Computed values

Within HSE06 hybrid DFT, ordered PbTe0.5Se0.5 (space group No. 47) is found to have a computed bandgap of 0.8 eV. In the lab, PbTe0.5Se0.5 (alloy, Fm-3m) shows a band gap of 0.3 eV (300 K, optical gap).
Ba3Ga2Sb4 (space group No. 15) was studied in HSE06 hybrid DFT, where its computed bandgap equals 0.8 eV.
Within HSE06 hybrid DFT, Sn4Pb2SeTe5 (space group No. 156) is found to have a computed bandgap of 0.3 eV.
WAl (space group No. 51) was studied in r²SCAN+D3(BJ), where its computed bandgap equals 0.0 eV.
Within HSE06 hybrid DFT, C5H3CoN8NaO2 (space group No. 15) is found to have a computed bandgap of 3.2 eV.
YPt5As (space group P4/mmm) was studied in HSE06 hybrid DFT, where its computed bandgap equals 0.0 eV.
Within r2SCAN meta-GGA, TiCo3Al2 (space group No. 65) is found to have a computed bandgap of 0.0 eV.
Within HSE06+D3(BJ), Ag2Au2As3PO8 (space group Pm) is found to have a computed bandgap of 1.1 eV.
Ga2AlN3 (space group No. 119) (-1.5% biaxial strain in the (110) plane) was studied in r2SCAN meta-GGA, where its computed bandgap equals 3.0 eV. Experiment gives Ga2AlN3 (alloy, P63mc) a band gap of 4.09 eV (film, photoluminescence peak).
The (001) surface plane of V3Mo3Al (space group No. 2) (11.4 Å film) was studied in DFT (PBEsol), where its computed bandgap equals 0.0 eV.
Within DSH+SOC, KCl (space group Cmcm) is found to have a computed bandgap of 9.0 eV. When KCl (NaCl structure, Fm-3m) is measured, the band gap is 8.5 eV (approximate value).
Within HSE06 hybrid DFT, L12 TiPd3 (space group No. 221) (-0.75% biaxial strain in the (111) plane) is found to have a computed bandgap of 0.0 eV.
Within DFT (PBEsol), the (11-20) surface plane of Cd3ZnS3Te (space group No. 156) (8.3 Å film) is found to have a computed bandgap of 1.6 eV.
Within G0W0 with spin-orbit coupling, CsRb3InHf2ZrSbO12 (space group No. 156) is found to have a computed bandgap of 5.3 eV.
Within DFT (PBEsol), 10H-SiC (space group No. 156) (at 12 GPa) is found to have a computed bandgap of 1.9 eV. In experiments on SiC (8-layer polytype, P63mc) at ambient pressure, the band gap is 2.8 eV (optical).
The (100) surface plane of CoPd5 (space group No. 65) (5.7 Å film) was studied in DFT (PBEsol), where its computed bandgap equals 0.0 eV.